Simulation summary

DFT-PBEsol predicts that H1 Se1 Y1 in P-6m2 (ε_[11-20] = +1.6%, uniaxial) has a shear modulus (Hill average) of 68.63 GPa, a Young's modulus (Hill average) of 163.1 GPa, an energy relative to the unstrained cell of 1.949 meV/atom, a uniaxial stress, positive in tension of 2.525 GPa and a Poisson's ratio (Hill average) of 0.188. PET-OMAD-S (machine-learned potential) gives chalcopyrite CuAlTe2 a shear modulus (Hill average) of 21.22 GPa, a Young's modulus (Hill average) of 56.56 GPa, an elastic constant C11 of 73.21 GPa, an elastic constant C12 of 47.23 GPa, an elastic constant C13 of 48.00 GPa and an elastic constant C33 of 73.64 GPa. DFT (LDA) predicts that B1 NaF has a shear modulus (Hill average) of 37.95 GPa, a Young's modulus (Hill average) of 94.85 GPa, an elastic constant C11 of 138.2 GPa, an elastic constant C12 of 25.60 GPa and an elastic constant C44 of 28.99 GPa. In experiments on it, the shear modulus is 31 GPa (rocksalt), the Young's modulus is 79.01 GPa (single crystal), the C11 is 97.1 GPa (300 K), the C12 is 23.8 GPa (cubic, single crystal) and the C44 is 28 GPa (villiaumite, single crystal, 298 K). PET-OMAD-S (machine-learned potential) predicts that Nb1 Pd1 Si3 Ti2 V1 in Pmmm ((2+2) SL) has a shear modulus (Hill average) of 62.08 GPa, a Young's modulus (Hill average) of 165.5 GPa, a Poisson's ratio (Hill average) of 0.333, a longitudinal speed of sound in a polycrystal of 6.260 km/s, a transverse speed of sound in a polycrystal of 3.133 km/s and an elastic Debye temperature of 432.9 K. DFT-PBEsol gives Al1 H3 in R-3c (biaxially strained by +2% in the (10-10) plane) a shear modulus (Hill average) of 46.52 GPa, a Young's modulus (Hill average) of 95.56 GPa, an energy relative to the unstrained cell of 1.334 meV/atom, a mean in-plane stress, positive in tension of 2.362 GPa and a Poisson's ratio (Hill average) of 0.027. PET-OMAD-S (machine-learned potential) gives Se1 Te1 Zn2 in P-4m2 a shear modulus (Hill average) of 25.42 GPa, a Young's modulus (Hill average) of 66.07 GPa, a highest zone-centre vibration of the computed cell of 196.9 cm⁻¹, an energy of mixing from ZnSe and ZnTe in the F-43m structure of 22.33 meV/atom, a Poisson's ratio (Hill average) of 0.300 and a longitudinal speed of sound in a polycrystal of 3.994 km/s. PET-OMAD-S (machine-learned potential) gives rock-salt ZrN (at a pressure of 2.5 GPa) a shear modulus (Hill average) of 139.4 GPa, a Young's modulus (Hill average) of 353.5 GPa, an elastic constant C11 of 557.6 GPa, an elastic constant C12 of 101.8 GPa, an elastic constant C44 of 99.20 GPa and a Poisson's ratio (Hill average) of 0.268. When ZrN (Fm-3m) at ambient pressure is measured, the Poisson's ratio is 0.25. When ZrN (cubic rocksalt, Fm-3m) at ambient pressure is measured, the shear modulus is 157 GPa. When ZrN (fcc, Fm-3m) at ambient pressure is measured, the Young's modulus is 510 GPa. When ZrN (rock salt, Fm-3m) at ambient pressure is measured, the C11 is 471 GPa, the C12 is 88 GPa and the C44 is 138 GPa. DFT-PBEsol gives cubic BAs (at a pressure of 12 GPa) a shear modulus (Hill average) of 141.4 GPa, a Young's modulus (Hill average) of 339.2 GPa, an elastic constant C11 of 332.5 GPa, an elastic constant C12 of 116.1 GPa and an elastic constant C44 of 169.1 GPa. Experiment gives BAs (cubic, F-43m) at ambient pressure a shear modulus of 128 GPa and a Young's modulus of 388 GPa (single crystal). Experiment gives BAs (zinc blende, F-43m) at ambient pressure a C11 of 285 GPa (single crystal, surface acoustic waves and picosecond ultrasonics), a C12 of 79.5 GPa (single crystal, from C11 and literature bulk modulus) and a C44 of 149 GPa (single crystal, 300 K, picosecond ultrasonics with literature bulk modulus). PET-OMAD-S (machine-learned potential) gives Hg1 Mg2 S3 in P3m1 a shear modulus (Hill average) of 16.03 GPa, a Young's modulus (Hill average) of 43.96 GPa, an elastic constant C11 of 83.65 GPa, an elastic constant C12 of 46.79 GPa, an elastic constant C13 of 40.94 GPa and an elastic constant C33 of 86.26 GPa. MACE-MPA-0 (machine-learned potential) gives Ga1 N2 Ta1 in P3m1 a shear modulus (Hill average) of 50.47 GPa, a Young's modulus (Hill average) of 137.9 GPa, an elastic constant C11 of 265.2 GPa, an elastic constant C12 of 148.8 GPa, an elastic constant C13 of 125.5 GPa and an elastic constant C33 of 224.0 GPa. PET-OMAD-S (machine-learned potential) gives Mg1 S3 Ti1 in R-3 a shear modulus (Hill average) of 31.21 GPa, a Young's modulus (Hill average) of 82.45 GPa, an elastic constant C11 of 121.0 GPa, an elastic constant C12 of 58.08 GPa, an elastic constant C13 of 54.94 GPa and an elastic constant C33 of 113.5 GPa. PET-OMAD-S (machine-learned potential) predicts that C4 Si1 Sn3 in P-43m has a shear modulus (Hill average) of 87.88 GPa, a Young's modulus (Hill average) of 220.0 GPa, a highest zone-centre vibration of the computed cell of 668.4 cm⁻¹, an energy of mixing from SiC and SnC in the F-43m structure of 66.52 meV/atom, a Poisson's ratio (Hill average) of 0.252 and a Vickers hardness (empirical estimate) of 13.27 GPa. DFT (LDA) gives wurtzite MgSe in P6_3mc a shear modulus (Hill average) of 14.52 GPa, a Young's modulus (Hill average) of 39.71 GPa, an elastic constant C11 of 71.63 GPa, an elastic constant C12 of 43.08 GPa, an elastic constant C13 of 37.94 GPa and an elastic constant C33 of 67.62 GPa. PET-OMAD-S (machine-learned potential) gives alpha-LiBi a shear modulus (Hill average) of 15.05 GPa, a Young's modulus (Hill average) of 39.86 GPa, an elastic constant C11 of 93.24 GPa, an elastic constant C12 of 13.47 GPa, an elastic constant C13 of 20.66 GPa and an elastic constant C33 of 52.97 GPa. PET-OMAD-S (machine-learned potential) predicts that Cu2 Hg1 Ni1 in P4/mmm has a shear modulus (Hill average) of 50.67 GPa, a Young's modulus (Hill average) of 136.5 GPa, an elastic constant C11 of 188.9 GPa, an elastic constant C12 of 134.7 GPa, an elastic constant C13 of 123.7 GPa and an elastic constant C33 of 195.0 GPa. PET-OMAD-S (machine-learned potential) predicts that Hf1 S1 Te1 in F-43m has a shear modulus (Hill average) of 15.83 GPa, a Young's modulus (Hill average) of 41.54 GPa, an elastic constant C11 of 52.98 GPa, an elastic constant C12 of 28.70 GPa, an elastic constant C44 of 18.91 GPa and a Poisson's ratio (Hill average) of 0.312. DFT (LDA) predicts that Ca1 H2 in Fm-3m has a shear modulus (Hill average) of 34.42 GPa, a Young's modulus (Hill average) of 84.08 GPa, an elastic constant C11 of 100.1 GPa, an elastic constant C12 of 25.46 GPa, an elastic constant C44 of 32.61 GPa and a Poisson's ratio (Hill average) of 0.222. DFT-PBEsol predicts that Cd1 S1 in Cmc2_1 has a shear modulus (Hill average) of 17.26 GPa, a Young's modulus (Hill average) of 47.36 GPa, a highest zone-centre vibration of the computed cell of 296.6 cm⁻¹, a Poisson's ratio (Hill average) of 0.372, a longitudinal speed of sound in a polycrystal of 4.184 km/s and a transverse speed of sound in a polycrystal of 1.890 km/s. In the lab, Cd1 S1 (P63mc) shows a Poisson's ratio of 0.38 and a transverse speed of sound of 1.8 km/s (300 K). In the lab, Cd1 S1 (hexagonal, P63mc) shows a shear modulus of 15 GPa (293 K, polycrystal average from single-crystal data) and a Young's modulus of 42 GPa (293 K, polycrystal average from single-crystal data). In the lab, Cd1 S1 (wurtzite, P63mc) shows a longitudinal speed of sound of 4.24 km/s. PET-OMAD-S (machine-learned potential) predicts that HfAu2Al in Fm-3m has a shear modulus (Hill average) of 20.59 GPa, a Young's modulus (Hill average) of 58.97 GPa, an elastic constant C11 of 158.7 GPa, an elastic constant C12 of 138.7 GPa, an elastic constant C44 of 33.23 GPa and a Poisson's ratio (Hill average) of 0.432. DFT-PBEsol gives cubic Rb2S a shear modulus (Hill average) of 8.03 GPa, a Young's modulus (Hill average) of 20.92 GPa, an elastic constant C11 of 31.35 GPa, an elastic constant C12 of 10.81 GPa and an elastic constant C44 of 6.80 GPa. DFT-PBEsol gives ilmenite CdSnO3 in R-3 a shear modulus (Hill average) of 45.38 GPa, a Young's modulus (Hill average) of 123.2 GPa, an elastic constant C11 of 259.6 GPa, an elastic constant C12 of 138.1 GPa, an elastic constant C13 of 95.18 GPa and an elastic constant C33 of 171.4 GPa. DFT-PBEsol gives In1 N2 Sc1 in P3m1 a shear modulus (Hill average) of 47.11 GPa, a Young's modulus (Hill average) of 127.0 GPa, an elastic constant C11 of 225.8 GPa, an elastic constant C12 of 125.1 GPa and an elastic constant C13 of 107.1 GPa. DFT-PBE predicts that Al2 As2 In3 Sb3 in Imm2 has a shear modulus (Hill average) of 24.48 GPa, a Young's modulus (Hill average) of 62.35 GPa, a Poisson's ratio (Hill average) of 0.273, a Vickers hardness (empirical estimate) of 3.697 GPa, a longitudinal speed of sound in a polycrystal of 3.999 km/s and a transverse speed of sound in a polycrystal of 2.234 km/s. PET-OMAD-S (machine-learned potential) gives defect chalcopyrite ZnGa2Se4 a shear modulus (Hill average) of 26.93 GPa, a Young's modulus (Hill average) of 66.19 GPa, an elastic constant C11 of 60.40 GPa, an elastic constant C12 of 27.40 GPa, an elastic constant C13 of 30.60 GPa and an elastic constant C33 of 70.04 GPa.